Calculated properties

At the a learned potential, quasi-harmonic to first order, at constant pressure, on a structure that the potential relaxed and DFT didn't level, the scandium copper phosphide ScCu4P2 [P42/mnm] shows a heat capacity at constant pressure at 300 K by a learned potential of 164.5 J/(mol K).
As measured, NaNbO3 (rhombic, Pbcm) has a standard entropy of 117 J/(mol K) (298 K). According to PET-OMAD-S (machine-learned potential), the sodium niobium oxide NaNbO3 [R3c] has a mean linear thermal expansivity at 300 K of 9.239 ×10⁻⁶ K⁻¹, a Gruneisen gamma at 300 K of 1.107, a heat capacity at 300 K under constant pressure of 101.05 J/(mol K) and an entropy at 298.15 K of 106.95 J/(mol K).
Experiment gives GaP (F-43m) a linear thermal expansion coefficient of 4.65 10⁻⁶/K (cubic), a Grüneisen parameter of 0.76 (high-temperature value, thermal expansion), a heat capacity of 43.8 J/(mol K) (cubic) and a standard entropy of 54.89 J/(mol K) (zincblende, 298 K). According to PBEsol, zinc-blende GaP [F-43m] has a mean linear thermal expansivity at 300 K of 5.001 ×10⁻⁶ K⁻¹, a Gruneisen gamma at 300 K of 0.701, a heat capacity at 300 K under constant pressure of 43.76 J/(mol K) and an entropy at 298.15 K of 52.42 J/(mol K).
According to PET-OMAD, anharmonic (SCPH), at 300 K (on a structure that the potential relaxed and DFT didn't), the sodium silver bismuth chloride NaAg2BiCl6 [C2/m] (temperature: 300) has a V(300 K) from SCPH with an ML potential of 26.17 A^3/atom and a SCPH vibrational entropy S_vib at 300 K (MLIP) of 440 J/(mol K).
At the r²SCAN, quasi-harmonic to first order, at constant pressure level, the Sc-Cu-Hg compound Sc2CuHg [Fm-3m] shows a heat capacity at constant pressure at 300 K (r2SCAN) of 100.0 J/(mol K).
In the lab, NbB2 (P6/mmm) shows a standard entropy of 37.7 J/(mol K) (298 K). According to PBEsol, AlB2-type NbB2 [P6/mmm] has an entropy at 298.15 K of 39.06 J/(mol K).
According to PET-OMAD-S (machine-learned potential), the barium magnesium bismuth arsenide BaMg2BiAs [C2/m] has a mean linear thermal expansivity at 300 K of 15.93 ×10⁻⁶ K⁻¹, a Gruneisen gamma at 300 K of 1.394, a heat capacity at 300 K under constant pressure of 121.65 J/(mol K) and an entropy at 298.15 K of 197.55 J/(mol K).
According to PBEsol, quasi-harmonic to first order, at constant pressure, with the electrons' part, if any, orthorhombic TiNiSi has an isobaric heat capacity C_p at 300 K (PBEsol) of 66.3 J/(mol K).
Experimentally, PbTe (Fm-3m) has a linear thermal expansion coefficient of 19.8 10⁻⁶/K (300 K), a Grüneisen parameter of 2.03 (rocksalt, temperature-independent value, diffraction), a heat capacity of 50.5 J/(mol K) (298 K) and a standard entropy of 110 J/(mol K) (298 K). At the PET-OMAD-S (machine-learned potential) level, altaite (PbTe) shows a mean linear thermal expansivity at 300 K of 25.19 ×10⁻⁶ K⁻¹, a Gruneisen gamma at 300 K of 2.506, a heat capacity at 300 K under constant pressure of 52.20 J/(mol K) and an entropy at 298.15 K of 110.86 J/(mol K).
At the PBEsol level, the cadmium zinc oxide CdZnO2 [P3m1] shows an entropy at 298.15 K of 106.72 J/(mol K).
According to PBEsol, In2PN [R3m] has a lowest Γ-point phonon frequency excluding acoustic modes (imaginary reported as negative) of 60.04 cm⁻¹, a mean linear thermal expansivity at 300 K of 5.273 ×10⁻⁶ K⁻¹, a CTE perpendicular to c at 300 K of 5.935 ×10⁻⁶ K⁻¹, an α_c at 300 K of 3.948 ×10⁻⁶ K⁻¹, a Gruneisen gamma at 300 K of 0.760 and a heat capacity at 300 K under constant pressure of 87.16 J/(mol K).
According to r²SCAN, harmonic, at constant volume, IrSbP [P21/c] (element: Sb) has a harmonic vibrational heat capacity at 298 K calculated with r2SCAN of 66.9 J/(mol K).
According to r²SCAN+rVV10, harmonic, at constant volume, Ca4SbAsO [I4mm] has a harmonic vibrational heat capacity at 298 K calculated with r2SCAN of 161.0 J/(mol K).
According to harmonic phonons (r²SCAN+U, with PBE+U's Born charges), rhombohedral BiFeO3 [R3c] has a mean phonon wavenumber at the r²SCAN+U level of 297 cm⁻¹, a highest r2SCAN+U phonon frequency of 654 cm⁻¹, a r2SCAN+U ZPE of 55.2 meV per atom and a harmonic lattice specific heat at T = 298 K at the r²SCAN+U level of 102.5 J/(mol K).
At the PBEsol, harmonic, at constant volume level, kesterite-type Cu2ZnGeS4 shows a PBEsol harmonic phonon heat capacity C_V at 298 K of 179.2 J/(mol K).
Experimentally, PbTiO3 (distorted CaTiO3 type, P4mm) at ambient pressure has a standard entropy of 26.75 cal/(mol K) (298 K). Experimentally, PbTiO3 (perovskite, P4mm) at ambient pressure has a linear thermal expansion coefficient of -6 10⁻⁶/K (ceramic). Experimentally, PbTiO3 (P4mm) at ambient pressure has a heat capacity of 106 J/(mol K) (single crystal, 298 K, DSC over 298-1273 K). According to PBEsol, tetragonal PbTiO3 [P4mm] (under 20 GPa pressure) has a lowest Γ-point phonon frequency excluding acoustic modes (imaginary reported as negative) of 11.70 cm⁻¹, a mean linear thermal expansivity at 300 K of 3.380 ×10⁻⁶ K⁻¹, a Gruneisen gamma at 300 K of 0.886, a heat capacity at 300 K under constant pressure of 99.10 J/(mol K) and an entropy at 298.15 K of 118.90 J/(mol K).
According to PET-OMAD-S (machine-learned potential), Ta3NbC4 [Pm-3m] has a mean linear thermal expansivity at 300 K of 6.422 ×10⁻⁶ K⁻¹, a Gruneisen gamma at 300 K of 2.058, a heat capacity at 300 K under constant pressure of 149.44 J/(mol K) and an entropy at 298.15 K of 179.52 J/(mol K).
Measurements on MgSiO3 (R-3) find a linear thermal expansion coefficient of 8.13 10⁻⁶/K (298 to 876 K, X-ray cell volumes), a linear thermal expansion coefficient of 10 10⁻⁶/K (ilmenite, along c, 298 to 876 K) and a heat capacity of 78 J/(mol K) (ilmenite, 300 K). Measurements on MgSiO3 (orthorhombic) find a Grüneisen parameter of 0.926 (298 K, from measured expansion, bulk modulus and heat capacity). According to PBEsol, akimotoite (MgSiO3) has a lowest Γ-point phonon frequency excluding acoustic modes (imaginary reported as negative) of 282.5 cm⁻¹, a mean linear thermal expansivity at 300 K of 6.564 ×10⁻⁶ K⁻¹, a CTE perpendicular to c at 300 K of 5.619 ×10⁻⁶ K⁻¹, an α_c at 300 K of 8.453 ×10⁻⁶ K⁻¹, a Gruneisen gamma at 300 K of 1.308 and a heat capacity at 300 K under constant pressure of 80.50 J/(mol K).
Measurements on Ge (Fd-3m) find a linear thermal expansion coefficient of 5.7 10⁻⁶/K (cubic), a Grüneisen parameter of 0.72 (at normal volume (V/V0 = 1)), a heat capacity of 23.4 J/(mol K) (293 K, listed as c_v) and a standard entropy of 31.1 J/(mol K) (cubic, 298 K). At the PET-OMAD-S (machine-learned potential) level, diamond-cubic Ge shows a mean linear thermal expansivity at 300 K of 5.950 ×10⁻⁶ K⁻¹, a Gruneisen gamma at 300 K of 0.669, a heat capacity at 300 K under constant pressure of 23.26 J/(mol K) and an entropy at 298.15 K of 32.88 J/(mol K).
At the a learned potential, quasi-harmonic to first order, at constant pressure, on a structure that the potential relaxed and DFT didn't level, RbSr2LuSi2O8 [P-3] shows a heat capacity at constant pressure at 300 K by a learned potential of 263 J/(mol K).
According to PET-MAD, harmonic (on a structure that the potential relaxed and DFT didn't), the Zr-Cu compound Zr2Cu [I4/mcm] has an upper-to-lower edge frequency ratio of the lowest phonon band gap (machine-learning potential, 1 if no gap) of 1, a zero-point vibrational energy (ZPVE) from a machine-learning interatomic potential of 24.6 meV per atom, a vibrational entropy at 298 K from a machine-learning potential of 114.0 J/(mol K) and a MLIP harmonic C_V(298 K) of 72.0 J/(mol K).
According to r²SCAN, harmonic, at constant volume, the lanthanum iridium germanide LaIr2Ge2 [I4/mmm] (element: Ge) has a harmonic vibrational heat capacity at 298 K calculated with r2SCAN of 118.5 J/(mol K).
At the PBEsol, harmonic, at constant volume level, TaSiSb [P4/nmm] (element: Sb) shows a PBEsol harmonic phonon heat capacity C_V at 298 K of 68.1 J/(mol K).
At the PBEsol level, Ba3SrF8 [Pm-3m] shows an orientationally averaged electronic relative permittivity ε_r,∞ of 2.389, a mean linear thermal expansivity at 300 K of 18.22 ×10⁻⁶ K⁻¹, a Gruneisen gamma at 300 K of 1.700, a heat capacity at 300 K under constant pressure of 285.2 J/(mol K), an entropy at 298.15 K of 370.0 J/(mol K) and a zero-frequency electronic refractive index (directional average) of 1.546.